First-principles data

With DFT (r2SCAN), we obtain for a (22-3) slab of HfMgAg2O4 (space group C2/c, no. 15) a surface energy of 1.03 J/m^2.
With r2SCAN with HSE06 band edges, we obtain for Ge vacancy in BaGe4O9 (space group P321) (site 6g at 0.15 0.66 0.59, in the growth that favours it most) (remark: The perfect crystal gains by a distortion that a defect or a carrier set off in another calculation, so it is probably unstable at 0 K, and these numbers are for the undistorted form) a formation energy in the -3 charge state with the Fermi level at the valence band maximum of 14.49 eV and a formation energy in the -4 charge state with the Fermi level at the valence band maximum of 18.18 eV.
With PET-OMat-S (machine-learned potential), we obtain for Tl4Se5Te (space group I4/m, no. 87) (at a pressure of 2 GPa) an average volume per atom of 27.2 Å^3/atom.
With hybrid DFT (HSE06), we obtain for RbCa2NpBr8 (space group P2/m) a calculated band-gap energy of 3.76 eV.
With hybrid DFT (HSE06), we obtain for Au2KSbSe4 (space group I-42m, no. 121) (lattice fixed to that of KAg2SbSe4) (remark: without LO-TO splitting) a highest-frequency Γ mode without LO–TO splitting of 240 cm⁻¹.
Calculations on AlAuS2 (space group R-3m, no. 166) with mTASK yield a calculated band-gap energy of 3.03 eV.
Calculations on AlZnSrBa (space group R3m, no. 160) with r2SCAN+rVV10 yield an electric field gradient Vzz at Al of 0.78 ×10²¹ V/m², an EFG asymmetry parameter η at the Al site of 0.00, a magnitude of the Al quadrupole coupling constant of 2.76 MHz and a highest nuclear quadrupole resonance frequency of aluminum of 0.828 MHz.
Calculations on GaTlTeO6 (space group P-31c, no. 163) with r2SCAN shifted to the HSE06 gap yield an index of refraction at 589 nm for light polarized perpendicular to the c-axis of 2.19 and a refractive index nc at 589 nm of 2.23.
With r2SCAN+U, we obtain for CrYO3 (space group C2/c, no. 15) (remark: has imaginary modes; without LO-TO splitting) a highest-frequency Γ mode without LO–TO splitting of 746 cm⁻¹.
With HSE06 + SOC, we obtain for p-type conduction in AlIn3P4 (space group P-43m, no. 215) a maximum S²σ/τ at room temperature of 17 ×10¹⁰ W/(m K² s), a maximum S²σ/τ at 600 K of 48 ×10¹⁰ W/(m K² s) and a maximum S²σ/τ at 900 K of 85 ×10¹⁰ W/(m K² s).
Calculations on ScAuBaSe3 (space group P21/m, no. 11) with r2SCAN+rVV10 yield an energy separation between the two highest valence bands of 0.50 eV.
Calculations on cubic TaN (100) with a tetragonal CrO2 (100) overlayer with r2SCAN+rVV10 yield a work of separation of 3.34 J/m^2, a shortest film–substrate distance of 1.82 Å and a contact potential difference (CPD) of 3.37 eV.
With DFT (r2SCAN), we obtain for Mo3Hf2O10 (space group P21/c, no. 14) (nonmagnetic calculation) a formation energy of -2.76 eV per atom.
Calculations on Sr8Ba (space group C2/m, no. 12) with DFT (r2SCAN) yield an average volume per atom of 56.7 Å^3/atom.
Calculations on Ta3MgC (space group Pm-3m, no. 221) with TM yield a formation energy of -0.01 eV per atom.
Calculations on TlLi2AsBr6 (space group R-3, no. 148) with r2SCAN shifted to the HSE06 gap + SOC yield an index of refraction at 589 nm for light polarized perpendicular to the c-axis of 2.34 and a refractive index nc at 589 nm of 2.39.
Calculations on Rh5Pt4 (space group I4/mmm) with DFT (r2SCAN) yield a K0 of 279 GPa.
With DFT (r2SCAN), we obtain for GaTi4PN2 (space group P-6m2, no. 187) an unscreened plasma frequency of 2.84 eV, a root-mean-square Fermi velocity of 3.53 ×10⁵ m/s, a ρ0 × λ of 22.5 ×10⁻¹⁶ Ω m², a minimum plasma frequency of 2.82 eV, a largest principal plasma frequency of 2.87 eV and a figure of merit ρλ along the optimal transport axis of 21.8 ×10⁻¹⁶ Ω m².
With DFT (r2SCAN), we obtain for Al5Ni2La (space group Immm, no. 71) a G of 66.9 GPa, an E of 165 GPa, a Poisson ratio (ν) of 0.23, a crystallographic density Dx of 4.78 g/cm³, an inverse volume compressibility of 101 GPa and a universal elastic anisotropy index of 0.25.
Calculations on Ga4GeO4 (space group I-4) with DFT (r2SCAN) yield a magnetization M of 0.00 μB per atom.
With HSE06 + SOC, we obtain for NbS3-I a ratio of electrical conductivity to relaxation time at 600 K without doping of 0.00040 ×10¹⁸ per Ω m s and a ratio of electrical conductivity to relaxation time at 900 K without doping of 0.023 ×10¹⁸ per Ω m s.
Experiment gives RuLaBa2O6 (P-1) an ordered moment of 1.96 μB (powder, for Ru, neutron diffraction). Calculations on RuLaBa2O6 (space group R-3, no. 148) with WC (remark: not the ground state) yield a largest on-site spin moment of 1.859 Bohr magnetons.
With DFT (r2SCAN), we obtain for a (131) slab of Cr5C4N (space group Amm2, no. 38) (nonmagnetic calculation) a surface energy of 3.95 J/m^2.
With r2SCAN + SOC, we obtain for MnGe2I6 (space group P-31m, no. 162) an orbital magnetic moment of manganese with spins along c of 0.020 Bohr magnetons and an orbital magnetic moment of manganese with spins along [1 −1 0] of 0.020 Bohr magnetons.